Computed values

formula  space group  system  functional  remark  result  measured
monoclinic Sr2LaTaO6  C2/m, no. 12  -  MACE-MPA-0 (machine-learned potential)  -  formation energy -3.26 eV/atom  -
monoclinic Sr2InTaO6  C2/m, no. 12  Ti-for-Ta substitution (TiTa)  r²SCAN with HSE06 band edges  further charges may be stable  transition level above valence band (0/-1) 1.16 eV; transition level below conduction band (0/-1) 4.56 eV; transition level above valence band (-1/-2) 5.42 eV; transition level below conduction band (-1/-2) 0.31 eV  -
Ti4V3Mo4  C2/m  -  DFT (r2SCAN)  -  volume 15.4 Å³/atom  -
triclinic C7H14Cl2N6OS2  P-1, no. 2  -  r²SCAN+rVV10  -  formation energy -0.23 eV/atom  -
triclinic C15H16BrNO5  P-1, no. 2  -  r²SCAN+rVV10  -  volume 9.9 Å³/atom  -
monoclinic ZnMnAl4Se8  C2, no. 5  -  hybrid DFT (HSE06)  -  calculated band gap 3.22 eV  -
Cu2(PO4)F  C2/c  -  DFT (r2SCAN)  -  electrons per atom (filled shells, Cu 3d) 9.2; band centre from the valence band top (filled shells, Cu 3d) -1.90 eV; electrons per atom (filled shells, P 3p) 1.0; band centre from the valence band top (filled shells, P 3p) -6.17 eV; electrons per atom (filled shells, O 2p) 5.1; band centre from the valence band top (filled shells, O 2p) -4.03 eV  -
cubic ScPt3(111)/cubic CaF2(111) interface, coincidence cell 3  -  -  r²SCAN+rVV10  -  shortest distance across 2.04 Å; interface dipole 1.30 eV  -
orthorhombic HgCdSe2  Pmn21, no. 31  -  r²SCAN+rVV10  -  energy above hull 18 meV/atom; cohesive energy 2.34 eV/atom; density 6.81 g/cm³; formation energy with spin-orbit coupling -0.477 eV/atom  -
monoclinic AlPO4  P21, no. 4  -  DFT (r2SCAN)  -  electronic permittivity by r2SCAN 2.09  AlPO4 (P3221): electronic permittivity 2.32 (in the basal plane, optical value quoted from Weber's handbook)
rhombohedral Mg3IrO6  R-3, no. 148  -  MACE-MPA-0 (machine-learned potential)  -  bulk modulus 114 GPa  -
trigonal V3OI7  P3m1, no. 156  -  r²SCAN+U+rVV10  -  sizes of spin moments (with spin-orbit coupling, V) 1.66 μB; net spin moment (with spin-orbit coupling) 6.04 μB per formula unit  -
Lu/AlGaSb2(110) contact  -  -  DFT (r2SCAN)  -  interface energy -1.50 J/m²  -
BiCu3O4  Pm-3n  -  r²SCAN+U  -  electrons per atom (filled shells, O 2p) 5.1; band centre from the Fermi level (filled shells, O 2p) -4.46 eV  -
tetragonal Hf2Ni3Zn  P4mm, no. 99  -  DFT (r2SCAN)  -  absorption of a small sphere in water (400 to 700 nm) 8.8 μm²/μm³; absorption of a small sphere in water (700 to 1350 nm) 5.2 μm²/μm³  -
monoclinic Sr2SnF8  C2/m, no. 12  electron transport  r²SCAN + SOC  -  highest power factor over relaxation time (300 K) 3.6 ×10¹⁰ W/(m K² s); highest power factor over relaxation time (600 K) 9.6 ×10¹⁰ W/(m K² s); highest power factor over relaxation time (900 K) 16 ×10¹⁰ W/(m K² s)  -
cyclododecasulfur (S)  -  -  r²SCAN+D4  -  volume 26.1 Å³/atom  volume 26.05 Å³/atom (diffraction)
Rb2K3InBr6  C2/m  -  r²SCAN+rVV10  -  electrons per atom (filled shells, Rb 4p) 6.0; band centre from the valence band top (filled shells, Rb 4p) -9.94 eV; electrons per atom (filled shells, K 3p) 6.0; band centre from the valence band top (filled shells, K 3p) -12.66 eV; electrons per atom (filled shells, In 5s) 1.9; band centre from the valence band top (filled shells, In 5s) -2.17 eV  -
PtPd<sub>2</sub>MgO<sub>6</sub>  Cmmm  Sm substituting for Pd  hybrid DFT (HSE06)  4f levels left out  transition level above valence band (0/-1) 0.01 eV; transition level below conduction band (0/-1) 0.48 eV  -
orthorhombic K2LuHfO3N  Pmn21, no. 31  -  r²SCAN+rVV10  -  magnetic moment 0.00 μB/atom  -
monoclinic La5Se6  C2/m, no. 12  -  r²SCAN+rVV10  -  nearest neighbours (La–Se) 3.01 Å  -
NaMgSb  P4/nmm  electrons  HSE06 + SOC  -  Seebeck coefficient at 600 K (doping 1e+18 per cm³) -592 μV/K; Seebeck coefficient at 600 K (doping 1e+19 per cm³) -394 μV/K; Seebeck coefficient at 600 K (doping 1e+20 per cm³) -206 μV/K; Seebeck coefficient at 600 K (doping 1e+21 per cm³) -70 μV/K  -
monoclinic Y6Bi3TeSe2 (0 1 0) surface  C2/m, no. 12  6.4 Å slab  hybrid DFT (HSE06)  -  work function 3.22 eV  -
rhombohedral Cs2Ni3PdF12  R-3m, no. 166  -  r²SCAN+U  -  nearest neighbours (Pd–F) 1.93 Å; nearest neighbours (Ni–F) 1.96 Å; nearest neighbours (Cs–F) 3.03 Å  -
CrB-type YSi  -  -  linear response in r²SCAN  -  electron-phonon coupling λ 0.26  -
monoclinic C9H12N2O4  Cc, no. 9  -  r²SCAN+rVV10 shifted to the HSE06 gap  -  refractive index at long wavelengths 1.60; electronic permittivity 2.56; refractive index at 589 nm 1.62; birefringence at long wavelengths 0.087; birefringence at 589 nm 0.091; Abbe number 50  -
monoclinic AlVO4  C2/m, no. 12  Cl-for-O substitution (Cl_O), 4i site at (0.14, 0, 0.01), under the growth conditions most favorable for the defect  r²SCAN with HSE06 band edges  further charges may be stable  formation energy with Fermi level in mid gap 1.34 eV  -
cubic Te  Pm-3m, no. 221  substitutional Sb (SbTe), 1/64 substitution  DFT (r2SCAN)  doubtful  substitution energy -0.11 eV  -
triclinic C8H10Cu2I3NO2  P-1, no. 2  -  r²SCAN+rVV10  -  distance to the next valence band 0.35 eV  -
rhombohedral Ca4MgGa2  R-3m, no. 166  -  DFT (r2SCAN)  -  quadrupole coupling size (Ga) 3.93 MHz; highest NQR line (Ga) 1.96 MHz  -
Sr2Ca2P2O  I4/mmm  -  Boltzmann equation in r²SCAN  -  share of the lattice thermal conductivity that is tunnelling between modes at 300 K by the Boltzmann equation in r2SCAN 5.19 %; ratio of the best direction's lattice thermal conductivity to the worst's at 300 K by the Boltzmann equation in r2SCAN 1.21; lattice thermal conductivity in its worst direction at 300 K by the Boltzmann equation in r2SCAN 3.62 W/(m K); mean width of the phonons, as a share of their frequency, at 300 K by the Boltzmann equation in r2SCAN 2.80 %; mean lattice thermal conductivity in r2SCAN at 300 K 4.13 W/(m K)  -
Na2(BrO3)(ClO3)  P21  -  hybrid DFT (HSE06)  -  calculated least direct gap 6.54 eV; calculated band gap with spin-orbit coupling 6.46 eV  -